Calculated properties

| Crystal | Symmetry | Case | Functional | Remark | Result | measured |
|---|---|---|---|---|---|---|
| wurtzite ZnO | P63mc | Na on Zn's site next to a vacancy of Zn | HSE06 | - | metastable transition level above valence band (-1/-2) 1.22 eV; metastable transition level below conduction band (-1/-2) 1.32 eV | - |
| LiNbO3-type magnesium titanate | - | - | r2SCAN50 | - | computed band gap 8.54 eV | MgTiO3 (R-3): band gap = 3.7 eV (298 K) |
| NO2 | P-1 | at 6 GPa | LDA | - | hole mass (harmonic mean over directions) 1.080 m_e | - |
| cubic strontium zinc tungstate (Sr2ZnWO6) | Fm-3m, no. 225 | - | r²SCAN | - | shear modulus 73.5 GPa; Young's modulus 190 GPa; Poisson ratio 0.29; density 6.90 g/cm³; hydrostatic bulk modulus 154 GPa; universal anisotropy index 0.11 | - |
| tetragonal K4WO5 | I4, no. 79 | - | HSE06+BSE | - | binding energy of the lowest direct exciton 1.625 eV; energy of the lowest bright exciton 3.673 eV; refractive index at 589 nm with excitons 1.827 | - |
| monoclinic Cu2ZrSeS2 | C2/m, no. 12 | - | r²SCAN | - | elastic constant (C11) 128 GPa; elastic constant (C12) 43.5 GPa; elastic constant (C13) 43.9 GPa; elastic constant (C22) 127 GPa; elastic constant (C23) 40.7 GPa; elastic constant (C33) 81.3 GPa | - |
| orthorhombic Zr3NbC4 | Cmmm, no. 65 | neutral H interstitial (H_i), 32-atom supercell, referenced to the pure elements | PET-OMAD-S (machine-learned potential) | - | formation energy 0.72 eV | - |
| orthorhombic Cd4OS3 | Pmn21, no. 31 | - | r²SCAN | - | rms displacement at 298 K (Cd, a) 0.128 Å; rms displacement at 298 K (Cd, b) 0.129 Å; rms displacement at 298 K (Cd, c) 0.136 Å; rms displacement at 298 K (O, a) 0.109 Å; rms displacement at 298 K (O, b) 0.111 Å; rms displacement at 298 K (O, c) 0.116 Å | - |
| La2Ru2In3 | P-1 | - | r²SCAN | - | field gradient Vzz (La) 16.7 ×10²¹ V/m²; field gradient's asymmetry (La) 0.22; quadrupole coupling size (La) 83.1 MHz; highest NQR line (La) 17.7 MHz; field gradient Vzz (Ru) 15.3 ×10²¹ V/m²; field gradient's asymmetry (Ru) 0.19 | - |
| trigonal RbKPuBr6 | P-31c, no. 163 | - | r2SCAN+rVV10 | - | electron density of states mass 15 m_e; effective density of conduction states at 300 K 1.4e+21 per cm³; distance to the next conduction band of its spin 0.00 eV; distance to the conduction bottom of the other spin 1.12 eV; hole mass 3.9 m_e; hole density of states mass 4.5 m_e | - |
| monoclinic SrCoS2O8 | C2/m, no. 12 | - | r²SCAN | doubtful | hole mass (harmonic mean over directions) 8.503 m_e | - |
| alpha-copper(II) orthovanadate | P-1, no. 2 | - | Boltzmann equation in the hybrid HSE06 | - | share of the lattice thermal conductivity that is tunnelling between modes in HSE06 at 300 K 4.88 %; mean width of the phonons, as a share of their frequency, in HSE06 at 300 K 1.8 % | - |
| cubic ScIrCoIn | F-43m, no. 216 | - | OFR2 | - | density of states within about 0.2 eV of the Fermi level 0.395 states/eV per atom; mean Fermi velocity 2.877 10⁵ m/s | - |
| LaB6(111) (Pm-3m)/LaMg(111) (Pm-3m) stack | - | - | r2SCAN+rVV10 | - | work of separation 2.40 J/m²; shortest distance across 2.51 Å; contact potential 0.662 eV | - |
| tetragonal Ta4CoNi | I422, no. 97 | - | r²SCAN | - | plasma frequency 3.52 eV; rms Fermi velocity 2.71 ×10⁵ m/s; resistivity times mean free path 11.8 ×10⁻¹⁶ Ω m²; lowest plasma frequency 3.44 eV; highest plasma frequency 3.66 eV; resistivity times mean free path along best axis 10.9 ×10⁻¹⁶ Ω m² | - |
| monoclinic Y3Te4 | C2/m, no. 12 | - | r2SCAN+rVV10 | - | shear modulus 31 GPa; Young's modulus 77 GPa | - |
| orthorhombic ZrVCr | Imma, no. 74 | - | r²SCAN | - | elastic constant (C11) 125 GPa; elastic constant (C12) 85.9 GPa; elastic constant (C13) 72.1 GPa; elastic constant (C22) 150 GPa; elastic constant (C23) 92.8 GPa; elastic constant (C33) 138 GPa | - |
| monoclinic ordered As2Te1.5S1.5 | Cm, no. 8 | (001) biaxial strain, ε = -1.2% | MACE-MPA-0+D3(BJ) (machine-learned potential) | - | volume 25.1 Å³ per atom | - |
| cubic YCu3Rh4O12 | Im-3, no. 204 | - | r²SCAN | - | gap slope with pressure -2.1 meV/GPa; computed gap slope with log volume 0.50 eV; computed least direct gap slope with log volume -0.07 eV; hydrostatic bulk modulus 239 GPa | - |
| rhombohedral Cs4RbK3F8 | R-3m, no. 166 | - | r²SCAN | - | mean Bader basin volume (Cs) 34.4 Å³; mean Bader basin volume (Rb) 25.8 Å³; mean Bader basin volume (K) 20.7 Å³; mean Bader basin volume (F) 18.3 Å³ | - |
| orthorhombic Mg5Pt6Ag | Immm, no. 71 | - | r²SCAN | - | reflectance (450 nm) 55 %; reflectance (550 nm) 60 %; reflectance (633 nm) 60 %; reflectance (650 nm) 60 % | - |
| tetragonal Tl2CdSnTe4 | I-42m, no. 121 | (100) facet, terminated by 2 Te over Tl2CdSn, from the bulk band edges | HSE06 | - | surface ionization energy 5.42 eV | - |
| cubic LiCaCoH6 | F-43m, no. 216 | (110) biaxial strain, ε = +1% | PBEsol | - | lowest optical phonon at the zone centre (negative if imaginary) 186.2 cm⁻¹; mean electronic relative permittivity 4.546; long-wavelength refractive index (mean over directions) 2.132 | - |
| tetragonal Ba2Au4ZnSn3 | P-4m2, no. 115 | - | r²SCAN | - | reflectance (450 nm) 51 %; reflectance (550 nm) 59 %; reflectance (633 nm) 58 %; reflectance (650 nm) 58 % | - |
| monoclinic Cu2Sc2Ge4O13 | P21/m, no. 11 | - | r2SCAN+U | - | electrons per atom (filled shells, Ge 4p) 1.0; band centre from the valence band top (filled shells, Ge 4p) -4.34 eV; electrons per atom (filled shells, O 2p) 5.0; band centre from the valence band top (filled shells, O 2p) -2.65 eV | - |
| hexagonal SrLaNi8B2 | P6/mmm, no. 191 | - | PBEsol | - | bulk modulus 155 GPa | - |
| tetragonal LaIrPtP2 | P4/nmm, no. 129 | - | r²SCAN | - | plasma frequency 4.20 eV; rms Fermi velocity 5.57 ×10⁵ m/s; resistivity times mean free path 16.3 ×10⁻¹⁶ Ω m²; lowest plasma frequency 2.80 eV; highest plasma frequency 4.75 eV; resistivity times mean free path along best axis 12.6 ×10⁻¹⁶ Ω m² | - |
| tetragonal Ni3CuZn4 | P4/mmm, no. 123 | - | r²SCAN | - | density 8.84 g/cm³; energy above competing phases 4 meV/atom; cohesive energy 3.18 eV/atom; states at Fermi level 0.37 per eV per atom | - |
| SiO2 | P213 | - | HSE06 | - | computed least direct gap 7.58 eV; computed band gap with spin-orbit coupling 7.58 eV | SiO2 (P42/mnm): optical gap = 8.75 eV (single crystal, 290 K, optical absorption threshold); SiO2 (quartz, P3121): band gap = 9.0 eV (approximate) |
| Ba2OTe(001) (P4/nmm)/PrSF(001) (P4/nmm) | - | - | r2SCAN+rVV10 with HSE06 band edges | 4f levels left out | valence offset (film less substrate) 2.01 eV; conduction offset (film less substrate) 2.35 eV | - |
| AlSiCN | P3m1 | - | HSE06+D3 | - | formation energy -0.94 eV per atom | - |
| TeSe3O8 | Ama2 | -3% uniaxial strain along [010], other dimensions held | DSH | - | computed smallest direct gap 5.957 eV | - |